DFT results

GGA-PBEsol gives hexagonal K3Sb a standard entropy at 298.15 K of 204.04 J/(mol K).
PET-OMAD-S (machine-learned potential) predicts that AlIn2P3 (space group Imm2) has a lowest zone-center optical phonon frequency (negative if imaginary) of 64.99 cm-1, a mean coefficient of linear thermal expansion at T = 300 K of 4.129 10⁻⁶/K, a Grüneisen parameter at 300 K of 0.563, a heat capacity Cp at 300 K of 132.48 J/(mol K) and a standard entropy at 298.15 K of 174.06 J/(mol K).
GGA-PBE predicts that LiH (space group Fm-3m) (remark: doubtful) has a mean coefficient of linear thermal expansion at T = 300 K of 29.94 10⁻⁶/K, a Grüneisen parameter at 300 K of 1.167, a heat capacity Cp at 300 K of 28.08 J/(mol K) and a standard entropy at 298.15 K of 18.898 J/(mol K). Experimentally, it has a linear thermal expansion coefficient of 36 10⁻⁶/K (NaCl type), a heat capacity of 27.9 J/(mol K) (298.15 K) and a standard entropy of 20.01 J/(mol K) (298 K).
a learned potential, harmonic, at constant volume, on a structure that the potential relaxed and DFT didn't gives MgCa3Ge5O14 (space group P321) a MLIP harmonic CV(298 K) of 416 J/(mol K).
r²SCAN+D4, harmonic predicts that AcLi6Sb3 (space group R-3m) has an upper bound over lower bound of the lowest forbidden phonon frequency range (DFT-r2SCAN, 1 if there is none) of 1.14, an E_ZPE (r2SCAN) of 38.6 meV per atom, a DFT (r2SCAN) vibrational entropy at T = 298 K of 312 J/(mol K) and a lattice specific heat at 298 K in the harmonic approximation (r2SCAN) of 225 J/(mol K).
PBEsol, harmonic gives ZrGeSi (space group Cmcm) (element: Ge) a PBEsol first phonon gap edge ratio (upper/lower, 1 if gapless) of 1, a phonon zero-point energy (ZPE) with the PBEsol functional of 40.2 meV per atom, a phonon entropy at 298 K calculated with the PBEsol functional of 81.3 J/(mol K), a PBEsol harmonic phonon heat capacity CV at 298 K of 67.8 J/(mol K), a phonon band centre of the Ge sublattice (DFT-PBEsol) of 166 cm-1 and a 1D u_rms (Ge, 298 K, PBEsol) of 0.071 Å.
GGA-PBE gives Li2O (space group Fm-3m) a mean coefficient of linear thermal expansion at T = 300 K of 20.30 10⁻⁶/K, a Grüneisen parameter at 300 K of 1.391, a heat capacity Cp at 300 K of 54.45 J/(mol K) and a standard entropy at 298.15 K of 37.53 J/(mol K). As measured, it has a linear thermal expansion coefficient of 33.6 10⁻⁶/K (298 to 1273 K), a heat capacity of 54.1 J/(mol K) (298 K) and a standard entropy of 39.2 J/(mol K) (298 K).
GGA-PBEsol predicts that rock-salt PbSe (space group Fm-3m) has a mean coefficient of linear thermal expansion at T = 300 K of 18.21 10⁻⁶/K, a Grüneisen parameter at 300 K of 2.051, a heat capacity Cp at 300 K of 50.78 J/(mol K) and a standard entropy at 298.15 K of 100.46 J/(mol K). When PbSe (Fm-3m) is measured, the linear thermal expansion coefficient is 19.4 10⁻⁶/K (295 K), the Grüneisen parameter is 2 (powder, 298 K, thermodynamic), the heat capacity is 50.2 J/(mol K) (298.15 K, evaluated compilation) and the standard entropy is 102.5 J/(mol K) (298.15 K, evaluated compilation).